First-principles data

## HfZrSe4 [I-4m2]
PET-OMat-S (machine-learned potential) results
average volume per atom: 27.1 Å3/atom

## InNbS2 [P-6m2]
PBEsol results
mass density: 5.90 g/cm³
D(EF): 0.46 per eV per atom

## Sn2GeTe3 [P-3m1], +1.2% shear strain between [1-100] and [0001]
PBEsol results
mean NN distance: 3.034 Å
shortest bond length from Ge to its first coordination sphere: 2.963 Å
longest Ge bond length in the first coordination shell: 2.985 Å

## Ba3Sb2B4Se10 [C2]
r2SCAN+rVV10 results
net magnetic moment μ: 0.00 μ_B/atom

## antiperovskite Sr3BiN
HSE06 results
theoretical smallest direct band-gap energy Eg,dir: 0.92 eV
lab value: band gap 0.89 eV (powder, diffuse reflectance)

## graphite (C) [P63/mmc], +1% biaxial strain in the (0001) plane
rev-vdW-DF2 results
C44: 11.44 GPa
strain energy per atom: 6.025 meV/atom
average in-plane normal stress (+ tensile, − compressive): 11.91 GPa
Poisson's ratio (Voigt–Reuss–Hill average): 0.177
lab value: unstrained C (graphite, P63/mmc): C44 3.84 GPa (inelastic neutron scattering), Poisson's ratio 0.31 (polycrystal, 298 K, isotropic graphite, extrapolated to zero porosity)

## Al2UO6 [P-31m], temperature: 300
PBEsol results
phonon thermal conductivity κph in the best heat-conducting direction at room temperature (Boltzmann transport, PBEsol functional): 20.96 W/mK
smallest eigenvalue of κ_lat (PBEsol, phonon BTE, T = 300 K): 20.74 W/mK
PBEsol-BTE phonon thermal conductivity anisotropy factor (maximum/minimum) at room temperature: 1.01
PBEsol-BTE mean phonon thermal conductivity at room temperature neglecting phonon-isotope scattering: 20.84 W/mK
PBEsol-BTE average phonon linewidth normalized by frequency at room temperature: 1.0 %
κC/(κP + κC) at room temperature (PBEsol phonon BTE): 2 %

## HfTa15O35 [Amm2]
r2SCAN results
theoretical band gap: 0.00 eV

## PbTe [P63/mmc], temperature: 600, bands: hse06, doping: 20
Boltzmann transport at a constant relaxation time (r2SCAN's bands fitted to HSE06's, with spin-orbit coupling) results
p-type Seebeck coefficient S (CRTA, p = 10²⁰ cm⁻³, T = 600 K): 189 μV K⁻¹
transport effective mass of holes for p = 10²⁰ cm⁻³ at 600 K: 0.49 m₀
p-type Fermi surface complexity factor Nv*K* at 10²⁰ cm⁻³ and 600 K: 2.7
peak thermoelectric power factor (PF) for holes at 600 K with a constant relaxation time of 10 fs: 47.5 μW/(cm K²)
maximum p-type power factor along the best axis at 600 K (τ = 10 fs): 120.3 μW/(cm K²)
p-type PF_best/PF_worst at 600 K and the optimal doping for the best axis: 8.1

## Cs2HgS2 [C2/m]
r2SCAN+rVV10 results
net magnetic moment μ: 0.00 μ_B/atom

## CaCuO2 [P4/mmm], u: 12.0, double counting: following, kelvin: 600
PBEsol+DMFT at 600 K with U = 12 eV results
magnetic-ion contribution to the states at the poorer edge of the DMFT gap (0 if there is no gap or a wide band sets it): 59 %

## 3C-carborundum [F-43m], +1% biaxial strain in the (001) plane
PET-MAD-S 1.6 (machine-learned potential) results
strain energy per atom: 2.497 meV/atom
average in-plane normal stress (+ tensile, − compressive): 3.817 GPa